Computed values

DFT (r2SCAN) gives Cu2ZnGeSe4 (I-4) an elastic constant (C11) of 93.5 GPa, an elastic constant (C12) of 54.6 GPa, an elastic constant (C13) of 55.4 GPa, an elastic constant (C33) of 93.1 GPa, an elastic constant (C44) of 42.0 GPa and an elastic constant (C66) of 42.4 GPa.

DFT (r2SCAN) predicts that O substituting for F in Cs2NaTlF6 (Fm-3m) (16.7% O) has a net spin moment of the cell of 1 μB and a largest spin moment on one atom of 0.938 μB.

HSEsol gives Cr<sub>3</sub>Ir (Pm-3n) a volume of 13.7 Å³ per atom. Experimentally, it has a volume of 12.85 Å³/atom (diffraction).

DFT (r2SCAN) predicts that chalcopyrite AgGaS<sub>2</sub> has a strongest infrared line of 314 cm-1, a strongest infrared line's intensity of 480 km/mol, a total infrared intensity of 1099 km/mol and a highest polar longitudinal frequency of 390 cm-1.

r²SCAN+U gives CuMnF<sub>6</sub> (P-1) a volume of 11.5 Å³ per atom.

DFT (r2SCAN) gives Sc3HfIn (P21/m) a states at the Fermi level of 0.80 per eV per atom.

r²SCAN+U predicts that BaYMn2O5 (P4/mmm) has a states at the Fermi level per eV per atom of its element (Ba 5d) of 0.002, a states at the Fermi level per eV per atom of its element (Y 4d) of 0.006, a states at the Fermi level per eV per atom of its element (Mn 3d) of 0.20 and a states at the Fermi level per eV per atom of its element (O 2p) of 0.056.

DFT (PBEsol) gives Ru<sub>2</sub>CoAgAl<sub>6</sub> (Amm2) (external pressure of 10 GPa) a volume of 13.0 Å³ per atom.

HSE06 + SOC gives ordered ZnGeAs<sub>0.5</sub>P<sub>1.5</sub> (C2) a undoped Seebeck coefficient with scattering by density of states (900 K) of 310 μV/K.

r²SCAN+rVV10 predicts that Fr<sub>2</sub>BeSe<sub>2</sub> (C2/m) has a theoretical band gap of 2.12 eV.

DFT (r2SCAN) predicts that DyOsB<sub>2</sub> (Pnma) has a superconducting gap without 4f moments of 0.58 meV, a gap spread without 4f moments of 47 %, a London penetration depth without 4f moments of 130 nm, a coherence length without 4f moments of 50 nm, a Sommerfeld coefficient with phonon enhancement of 5.2 mJ/(K² mol of formula units) and a states of both spins at Fermi level of 0.34 per eV per atom.

PET-OMAD-S (machine-learned potential) gives K<sub>2</sub>InH<sub>5</sub> (P4/mmm) a bulk modulus of 16 GPa.

DFT (r2SCAN) gives EuCu (Pnma) a resistivity times mean free path along worst axis of 28.0 ×10⁻¹⁶ Ω m² and a spin polarisation of current of -27 %.

the study of adsorption in HSE06+D4 (starting from r²SCAN+rVV10's structures) predicts that CuHg<sub>2</sub>InS<sub>4</sub> (110) (Pmn2<sub>1</sub>) has an adsorption energy of C by HSE06+D4 of 4.90 eV.

r²SCAN+U gives CuMn<sub>2</sub>O<sub>4</sub> (P4<sub>3</sub>32) a density of 5.40 g/cm³ and an energy above competing phases of 31 meV/atom. In the lab, CuMn2O4 (Fd-3m) shows a density of 5.01 g/cm³.

DFT (r2SCAN) predicts that ScMnNiGe<sub>2</sub> (I-4m2) has an electrons per atom (filled shells, Ge 4s) of 1.4, a band centre from the Fermi level (filled shells, Ge 4s) of -9.68 eV, an electrons per atom (filled shells, Ge 4p) of 3.3 and a band centre from the Fermi level (filled shells, Ge 4p) of -3.76 eV.

DFT (r2SCAN) predicts that NaGa<sub>3</sub>N<sub>3</sub>H (0001) (R3m) has a surface energy of 0.92 J/m².

r²SCAN with HSE06 band edges gives the V<sub>Cu</sub> defect in Cu<sub>2</sub>TiTe<sub>3</sub> (C2/m) (most favourable growth environment for this defect, position 4i, (x, y, z) = (0.29, 0, 0.57)) a formation energy with Fermi level at valence band top (charge 0) of 0.17 eV and a formation energy with Fermi level at valence band top (charge -1) of 0.18 eV.

DFT (r2SCAN) predicts that Sr<sub>5</sub>ZnGa<sub>6</sub>S<sub>15</sub> (Ama2) has a hole mass (along b) of 1.4 m_e and a hole mass (along c) of 1.9 m_e.

DFT (r2SCAN) predicts that Sr<sub>5</sub>Sn<sub>3</sub> (I4/mcm) has a resistivity times mean free path along worst axis of 551 ×10⁻¹⁶ Ω m².

DFT (r2SCAN) gives MnPt<sub>5</sub> (Cmmm) a reflectance (450 nm) of 64 %, a reflectance (550 nm) of 66 %, a reflectance (633 nm) of 67 % and a reflectance (650 nm) of 67 %.

DFT (r2SCAN) gives Sr3Zn2In4 (C2/m) an interband ε2 (3 eV) of 11 and an interband ε2 (5 eV) of 3.8.

DFT (r2SCAN) predicts that Eu2ZnVO2S2 (P3m1) has a mean Bader basin volume (Eu) of 18.6 Å³, a mean Bader basin volume (Zn) of 12.7 Å³, a mean Bader basin volume (V) of 13.8 Å³, a mean Bader basin volume (O) of 15.8 Å³ and a mean Bader basin volume (S) of 26.3 Å³.

r²SCAN + SOC predicts that Hf<sub>3</sub>N<sub>4</sub> (C2/m) (remark: The undoped crystal's own electrons and holes change the coefficient by 10 μV/K or more up to 10¹⁸ per cm³ at 900 K, and the second set's often at heavier doping and lower temperature too. Those values hang on the gap, and on giving electrons and holes the same relaxation time. r2SCAN usually makes a gap too narrow. HSE06 gives these bands a gap of 1.88 eV) has a undoped Seebeck coefficient (900 K) of -143 μV/K.